r2SCAN meta-GGA run on calcite-type aluminum orthoborate finished: maximum eigenvalue of the hole effective-mass tensor = 2.42 m_e, vertical energy spacing from the valence band edge to the next band below = 0.00 eV, smallest vertical gap to the next band up among states near the conduction band edge = 0.71 eV, smallest energy separation to the next band among states near the valence band maximum = 0.00 eV
rev-vdW-DF2 run on Sb2TeI (space group R-3m) finished: magnetic moment per atom = 0.00 μB/atom
r2SCAN meta-GGA run on Bi2PdCs2 (space group Cmcm, orthorhombic), temperature: 300, doping: 20 finished: complexity factor N_v*K* at an electron doping level of 10²⁰ cm⁻³ and T = 300 K = 5.1, best-to-worst-axis S²σ ratio at 300 K, at the electron concentration that maximises the best-axis S²σ = 18.6, Fermi surface complexity factor at 300 K for a hole concentration of 10²⁰ cm⁻³ = 2.5, thermoelectric power factor (PF) anisotropy ratio, best/worst axis, with hole doping optimised for the best axis (T = 300 K) = 5.1
r2SCAN meta-GGA run on WTiB2O8 (space group I-4, tetragonal) finished: ρ_calc = 6.76 g/cm^3, energy relative to competing phases = 242 meV per atom, cohesive energy (E_coh) = 6.40 eV per atom
r2SCAN meta-GGA run on GaCoNi2Se4 (space group P1, triclinic) finished: mean atomic volume = 20.8 Å³/atom
r2SCAN meta-GGA run on Al2In2PAs2Sb (space group Pmm2), Se substituting for As, 25% Se finished: calculated largest eigenvalue gap in the neighborhood of the Fermi level = 0.531 eV, calculated E_LUMO − E_HOMO = 0.000 eV
r2SCAN meta-GGA run on HgCd2STe2 (space group Imm2, orthorhombic), (010) facet, 6.7 Å film finished: mean distance to the closest neighbouring atom = 2.667 Å, slab thickness d between the centres of the outermost atoms = 5.177 Å, minimum distance between any two atoms = 2.504 Å
PET-OMAD-S (machine-learned potential) run on antifluorite potassium selenide finished: mean atomic volume = 36.8 Å³/atom; vs experiment: volume = 37.69 Å³/atom (diffraction)
r2SCAN meta-GGA run on Ba2Ca4CuHg (space group P4/mmm) finished: ρ_calc = 3.90 g/cm^3, cohesive energy (E_coh) = 2.21 eV per atom
DFT (PBE) run on Zr2S3 (space group P6322) finished: calculated band gap = 0.00 eV
r2SCAN meta-GGA run on MnZnSe2 (space group P-4m2, tetragonal) finished: enthalpy of formation = -0.89 eV per atom
r2SCAN+rVV10 run on KGeBr3 (space group R-3) finished: calculated band gap = 3.63 eV
HSE06 hybrid DFT run on BiCdO2Br (space group Cmcm) finished: calculated direct gap E_g^dir = 3.00 eV, bandgap calculated with spin–orbit coupling (SOC) = 2.83 eV; vs experiment: BiCdO2Br (alloy, I4/mmm): band gap = 2.76 eV (nanostructure, diffuse reflectance)
r2SCAN meta-GGA run on Lu2ScIn (space group P4/mmm) finished: ρ_calc = 8.36 g/cm^3, energy relative to competing phases = 29 meV per atom, cohesive energy (E_coh) = 4.08 eV per atom, N(E_F) = 0.69 per eV per atom
r2SCAN+rVV10 run on NpCuFrTe3 (space group P21/m, monoclinic) finished: elastic shear modulus = 11 GPa, Young's modulus = 29 GPa
r2SCAN meta-GGA run on HfTi2N3 (space group I4/mmm) (remark: without LO-TO splitting) finished: ω_max(Γ) = 616 cm^-1